compound, space group, case, theory, calculated band gap [eV], observed
AgP₄N₇, "Pmn2₁, No. 31", -, hybrid DFT (HSE06), 4.69, -
Mn₂Fe₃Ti(PO₄)₆, "P1, No. 1", -, hybrid DFT (HSE06), 1.16, -
BaCaAg2As2, C2/m, -, GW (G0W0 from r2SCAN), 0.33, -
Lu₄S₃O₄, "Amm2, No. 38", in the unit cell of Y₄S₃O₄, RS-DDH, 3.12, -
C₁₁H₁₁NO₃S₂, "P-1, No. 2", -, hybrid DFT (HSE06), 2.57, -
C₂₆H₄₂Cl₄N₄O, "P1, No. 1", -, hybrid DFT (HSE06), 4.05, -
Nb6SbAl, Pm-3, -, hybrid DFT (HSE06), 0.00, -
Cs₂H₂FCl₃, "Fmm2, No. 42", under uniaxial strain of +2.4% in the [100] direction, hybrid DFT (HSE06), 6.06, -
vacancy-ordered double perovskite Cs₂TiI₆, -, -, N12, 0.84, "optical gap = 1.02 eV (powder, indirect optical onset)"
FePt2Cu2, C2/m, -, hybrid DFT (HSE06), 0.00, -
ZrTi₂V₂N₅(110) surface, "I4/mmm, No. 139", slab thickness = 8.5 Å, r2SCAN+rVV10, 0.00, -
CaGa₆Te₁₀, "C2, No. 5", -, r2SCAN+rVV10, 1.25, -
pyrite FeS2, Pa-3, -, hybrid DFT (HSE06), 2.23, -
Sn₀.₉₃₈Mn₀.₀₆₂S, "Pnma, No. 62", random solid solution, hybrid DFT (HSE06), 1.25, -
η-Hf3N2, R-3m, -, hybrid DFT (HSE06), 0.00, -
TaRh3, P63/mmc, "(0001) surface, 6.6 Å film", hybrid DFT (HSE06), 0.00, -
Al6Si5, R-3c, -0.8% biaxial strain in the (0001) plane, DFT (PBEsol), 0.42, -
γ-SeO2, Pmc21, -3% biaxial strain in the (001) plane, DFT (r2SCAN), 4.12, -
Al₃NPAs, "Imm2, No. 44", "uniaxially strained by +1% along [010], zero transverse strain", hybrid DFT (HSE06), 1.19, -
In₄Al₄Se₇S, "Pm, No. 6", -, hybrid DFT (HSE06), 1.32, -
C₄H₈ClCuOS, "P2₁/c, No. 14", -, hybrid DFT (HSE06), 4.66, -
BaMgB2O5, C2, -, hybrid DFT (HSE06), 6.09, -
CsKCl₂, "R-3m, No. 166", -, hybrid DFT (HSE06), 6.33, -
AgAlSiSe₄, "I-4, No. 82", -, SCAN, 2.24, -